{"compound": "SrAg2SnSe2S2", "space_group": "C2", "system": "(10-1) surface, ending in SeS over Ag, from the bulk band edges", "method": "HSE06", "surface ionization energy [eV]": 5.24}
{"compound": "glassy ZnO–Ga2O3–SnO2–WO3 (56.5 mol% ZnO, 13 mol% Ga2O3, 16.9 mol% SnO2, 13.6 mol% WO3)", "method": "r2SCAN+rVV10", "remark": "a learned potential made the glass; this method failed its lab check; its conductivities tend to be low", "Allen-Feldman thermal conductivity at 300 K [W/(m K)]": 0.727, "thermal diffusivity at 300 K [mm²/s]": 0.284}
{"compound": "BaAg3Zn2", "space_group": "No. 63", "method": "r2SCAN", "mean Bader basin volume (Ba) [Å³]": 28.6, "mean Bader basin volume (Ag) [Å³]": 23.2, "mean Bader basin volume (Zn) [Å³]": 16.6}
{"compound": "Ca3PbH2", "space_group": "No. 63", "method": "HSE06 + spin-orbit coupling", "undoped conductivity over relaxation time (a, 300 K) [×10¹⁸ per Ω m s]": 0.0096, "undoped conductivity over relaxation time (a, 600 K) [×10¹⁸ per Ω m s]": 0.28, "undoped conductivity over relaxation time (a, 900 K) [×10¹⁸ per Ω m s]": 0.98, "undoped conductivity over relaxation time (b, 300 K) [×10¹⁸ per Ω m s]": 0.0033, "undoped conductivity over relaxation time (b, 600 K) [×10¹⁸ per Ω m s]": 0.11, "undoped conductivity over relaxation time (b, 900 K) [×10¹⁸ per Ω m s]": 0.55}
{"compound": "Dy3CS2", "space_group": "No. 71", "method": "r2SCAN with the coupling to phonons", "Sommerfeld coefficient γ in r2SCAN, with any correction for spin-orbit coupling [mJ/(mol K²)]": 4.73}
{"compound": "LaCu2Zn10", "space_group": "No. 69", "method": "r2SCAN", "unscreened plasma energy of free electrons [eV]": 5.03, "least unscreened plasma energy over polarisations [eV]": 4.40, "lowest plasmon [eV]": 12.37, "plasmonic quality −ε1/ε2 at 633 nm": 0.37, "sunlight absorbed by an opaque piece [%]": 29, "daylight through a 10 nm film [%]": 15}
{"compound": "Sc3InS6", "space_group": "R3", "system": "Sc on In's site, in the growth that favours it most", "method": "r2SCAN with HSE06 band edges", "remark": "further charges may be stable", "formation energy with Fermi level in mid gap [eV]": -0.10}
{"compound": "LaNiRu2Ga4", "space_group": "No. 166", "method": "r2SCAN", "bulk modulus [GPa]": 123}
{"compound": "La3NiGe3", "space_group": "No. 12", "method": "r2SCAN", "mean Bader charge (La) [e]": 1.31, "mean Bader charge (Ni) [e]": -0.59, "mean Bader charge (Ge) [e]": -1.11}
{"compound": "Sc3GeTe2", "space_group": "P-3m1", "system": "on the lattice of Y3GeTe2", "method": "r2SCAN", "phonon-limited resistivity at 300 K [μΩ cm]": 62.9}
{"compound": "Mg2Pd3Pt", "space_group": "No. 65", "method": "r2SCAN", "absorption of a small sphere in water (400 to 700 nm) [μm²/μm³]": 19, "absorption of a small sphere in water (700 to 1350 nm) [μm²/μm³]": 5.0}
{"compound": "interface of AlAs1−xSbx (x = 0.25) with AlAs1−xSbx (x = 0.625), pseudomorphic on InP(001)", "method": "HSE06 + spin-orbit coupling", "hole barrier from the first layer into the second [eV]": -0.303, "computed first layer's gap [eV]": 1.500, "computed second layer's gap [eV]": 1.414}
{"compound": "YCuAgIn", "space_group": "No. 216", "system": "(111) facet, Y-terminated, with Cu beneath", "method": "r2SCAN", "work function [eV]": 2.62}
{"compound": "Na3MnIn3S8", "space_group": "R-3m", "method": "r2SCAN", "volume [Å³/atom]": 21.6}
{"compound": "cubic CdTe(110) on a trigonal Nd2O2Se(01-11) substrate", "method": "r2SCAN+rVV10", "work of separation [J/m²]": 0.356, "shortest distance across [Å]": 2.29, "interface dipole [eV]": 0.851}
{"compound": "ScCuZn2", "space_group": "No. 225", "method": "r2SCAN", "mean Bader charge (Sc) [e]": 1.45, "mean Bader charge (Cu) [e]": -0.51, "mean Bader charge (Zn) [e]": -0.47}
{"compound": "K3Al2GaSb3H3", "space_group": "Cm", "method": "MACE-MPA-0+D3(BJ) (machine-learned potential)", "volume [Å³/atom]": 24.9}
{"compound": "Sr3SnS4", "space_group": "No. 139", "system": "(001) facet, SrSnS2-terminated, with Sr2S2 beneath, from the bulk band edges", "method": "r2SCAN+rVV10", "surface electron affinity [eV]": 2.90}
{"compound": "SiAsS", "system": "neutral Si vacancy in a sheet, 36-atom cell", "method": "SG4", "ionization energy [eV]": 5.40}
{"compound": "Be2(BO3)F", "space_group": "No. 167", "measured": "volume = 10.16 Å³/atom (153 K, diffraction)", "method": "r2SCAN", "volume [Å³/atom]": 10.1}
{"compound": "ordered RbMg0.5Cd0.5F3", "space_group": "No. 225", "method": "LDA", "remark": "doubtful", "hole mass (harmonic mean over directions) [m_e]": 5.109}
{"compound": "C12H12BIN2O3", "space_group": "No. 2", "method": "r2SCAN+rVV10", "formation energy [eV/atom]": -0.31}
{"compound": "Ba4Hf3SnO12", "space_group": "P4/mmm", "method": "PBEsol", "remark": "without LO-TO splitting", "highest zone-center phonon frequency [cm-1]": 733}
{"compound": "Pd4Pt4Au", "space_group": "No. 139", "method": "r2SCAN", "mean interband ε2 from 800 to 2500 nm": 51}
{"compound": "BiPdIn2S6", "space_group": "No. 11", "method": "r2SCAN+rVV10", "states at Fermi level with spin-orbit coupling [per eV per atom]": 0.09}
{"compound": "Ti5CoNi4", "space_group": "No. 123", "method": "r2SCAN", "net magnetic moment [μB/atom]": 0.11}
{"compound": "Cd14GeTe16", "space_group": "No. 25", "method": "r2SCAN+rVV10", "net magnetic moment [μB/atom]": 0.00}
{"compound": "SrPd4Si2", "space_group": "No. 136", "method": "r2SCAN", "permittivity at 633 nm (ε1)": -10, "permittivity at 633 nm (ε2)": 16}
{"compound": "Cs2PbHgF6", "space_group": "No. 225", "method": "r2SCAN shifted to the HSE06 gap", "onset of direct absorption at 10 per μm [eV]": 4.29, "direct absorption at 589 nm [per μm]": 0.00, "efficiency of an ideal solar cell 0.5 μm thick by direct absorption [%]": 0.0}
{"compound": "Cd4Hg3Se3Te4", "space_group": "No. 160", "method": "Stillinger-Weber (force field)", "remark": "without LO-TO splitting", "highest zone-center phonon frequency [cm-1]": 243}
{"compound": "ordered Hg0.4Cd0.6S0.6Se0.4", "space_group": "No. 160", "method": "TPSS", "remark": "doubtful: it includes the strain energy of another functional's geometry", "formation energy [eV/atom]": -0.40}
{"compound": "InAlO", "space_group": "No. 6", "method": "r2SCAN", "density [g/cm³]": 5.33, "energy above competing phases [meV/atom]": 77, "cohesive energy [eV/atom]": 4.71, "states at Fermi level [per eV per atom]": 0.19}